First-principles data

Calculations on Sc6FeBi2 (P-62m) with r2SCAN meta-GGA yield a colour CIELAB (L*) of 72, a colour CIELAB (a*) of 2, a colour CIELAB (b*) of 2 and a colour CIELAB (C*) of 3. With r2SCAN meta-GGA, we obtain for MgZr(BO3)2 (R-3, rhombohedral) a static dielectric constant of 12.4. With r2SCAN+rVV10, we obtain for BaAgAuSnSe4 (C2, monoclinic) an elastic constant (C11) of 67.8 GPa, an elastic constant (C12) of 24.0 GPa, an elastic constant (C13) of 28.2 GPa, an elastic constant (C22) of 43.3 GPa, an elastic constant (C23) of 23.4 GPa and an elastic constant (C33) of 59.9 GPa. With r2SCAN meta-GGA, we obtain for ordered Sr0.5Ca0.5La (R3m, rhombohedral) an electrons per atom (filled shells, La 5d) of 2.3, a band centre from the Fermi level (filled shells, La 5d) of -0.83 eV, an electrons per atom (filled shells, La 4f) of 0.1 and a band centre from the Fermi level (filled shells, La 4f) of -0.63 eV. Calculations on Mn(OH)F (R3m) with r2SCAN+U+rVV10 yield an electron density of states mass of 0.50 m_e, an effective density of conduction states at 300 K of 8.9e+18 per cm³, a distance to the next conduction band of its spin of 2.07 eV, a hole mass of 14 m_e, a hole density of states mass of 17 m_e and an effective density of valence states at 300 K of 1.7e+21 per cm³. With DFT (PBEsol), we obtain for BaZnGaSn2 (I-4m2, tetragonal) a lowest optical phonon at the zone centre (negative if imaginary) of 38.80 cm⁻¹, a resistivity from phonons at 300 K (in the basal plane) of 23.69 μΩ cm, a resistivity from phonons at 300 K (along c) of 121.2 μΩ cm, an electron-phonon coupling constant λ of 0.435 and an electrons' mean free path at 300 K of 8.845 nm. With r2SCAN meta-GGA, we obtain for Hf2Ta2Al3 (P6/mmm, hexagonal) a states at Fermi level with spin-orbit coupling of 0.44 per eV per atom and a cohesive energy with spin-orbit coupling of 5.82 eV/atom. With DFT (PBEsol), we obtain for MgAu2SnTe4 (I-4) an elastic constant C44 of 18.40 GPa, a Poisson's ratio (Hill average) of 0.373, a longitudinal speed of sound in a polycrystal of 3.114 km/s, a transverse speed of sound in a polycrystal of 1.401 km/s and an elastic Debye temperature of 147.8 K. Calculations on LiIn3Sb2Te2 (P-4m2, tetragonal) with SevenNet-0 (machine-learned potential) yield a volume of 35.2 Å³/atom. Calculations on KCdP3O9 (P-6c2, hexagonal) with r2SCAN meta-GGA yield an electron mass (in the ab plane) of 0.55 m_e and an electron mass (along c) of 0.51 m_e. Calculations on Mn2Fe3V(PO4)6 (R3) with r2SCAN+U shifted to the HSE06 gap yield a refractive index at long wavelengths of 1.94, an electronic permittivity of 3.77, a refractive index at 589 nm of 2.10, a birefringence at long wavelengths of 0.009, a birefringence at 589 nm of 0.017 and an onset of direct absorption at 1 per μm of 1.84 eV. Calculations on ordered Mg0.75Zn0.25Te (P-43m, cubic) ((111) in-plane biaxial strain of +4.5%) with r2SCAN meta-GGA yield a lowest optical phonon at the zone centre (negative if imaginary) of 62.21 cm⁻¹, a mean electronic relative permittivity of 5.621 and a long-wavelength refractive index (mean over directions) of 2.371. Calculations on RhPd2PtSn2 (Pmc21) with r2SCAN meta-GGA yield a resistivity times mean free path along worst axis of 42.3 ×10⁻¹⁶ Ω m². With HSE06+SOC, we obtain for electrons in TiNb2O7 (Cm, monoclinic) a Seebeck coefficient at 300 K (doping 1e+18 per cm³) of -498 μV/K, a Seebeck coefficient at 300 K (doping 1e+19 per cm³) of -303 μV/K, a Seebeck coefficient at 300 K (doping 1e+20 per cm³) of -130 μV/K and a Seebeck coefficient at 300 K (doping 1e+21 per cm³) of -12 μV/K. With r2SCAN meta-GGA, we obtain for Y2Au3GaAl4 (P-4m2) a superconducting gap of 0.047 meV, a London penetration depth of 45 nm, a coherence length of 2400 nm, a Sommerfeld coefficient with phonon enhancement of 12 mJ/(K² mol of formula units), a states of both spins at Fermi level of 0.35 per eV per atom and a plasma energy of 5.2 eV. Measurements on Al (Fm-3m) find a volume of 16.41 Å³/atom (diffraction). With MS-PBEl, we obtain for Al (Cmcm, orthorhombic) a volume of 17.6 Å³/atom. With r2SCAN meta-GGA, we obtain for VW (Imma, orthorhombic) a states at Fermi level with spin-orbit coupling of 0.83 per eV per atom and a cohesive energy with spin-orbit coupling of 6.19 eV/atom. Calculations on CsSbClF3 (I-42m, tetragonal) with r2SCAN+SOC yield a valence spin splitting of 0.00 meV, a conduction spin splitting of 5 meV and a conduction spin splitting coefficient α of 0.13 eV Å. With r2SCAN+SOC, we obtain for YPtAs (P63/mmc, hexagonal) (remark: The undoped crystal's own electrons and holes change the coefficient by 10 μV/K or more up to 10²¹ per cm³ at 300 K, up to 10²¹ at 600 K and up to 10²¹ at 900 K, and the second set's often at heavier doping and lower temperature too. Those values, of which some even have their sign reversed, hang on the overlap, and on giving electrons and holes the same relaxation time. r2SCAN can close a real gap) a undoped conductivity over relaxation time (300 K) of 180 ×10¹⁸ per Ω m s, a undoped conductivity over relaxation time (600 K) of 170 ×10¹⁸ per Ω m s and a undoped conductivity over relaxation time (900 K) of 170 ×10¹⁸ per Ω m s. Measurements on Fe (Im-3m) find a volume of 11.78 Å³/atom (298 K, diffraction). With EAM (force field), we obtain for bcc Fe (Im-3m) a volume of 11.6 Å³/atom. With r2SCAN+rVV10, we obtain for a (110) slab of CsAsS (C2/m, monoclinic) a surface energy of 0.16 J/m2. With HSE06 hybrid DFT, we obtain for a (010) slab of Y6OsI10 (P-1, triclinic) (outermost layer I, subsurface I and YI, from the bulk band edges) a surface ionization energy of 4.36 eV. With r2SCAN meta-GGA, we obtain for TaSnSe4 (C2/m, monoclinic) (remark: doubtful: it includes the strain energy of another functional's geometry) a formation energy of -0.64 eV/atom. Calculations on N on O's site in Ba2ZrTiO6 (Fm-3m) with r2SCAN with HSE06 band edges yield an emission width at 300 K (electron capture at charge 0) of 0.67 eV.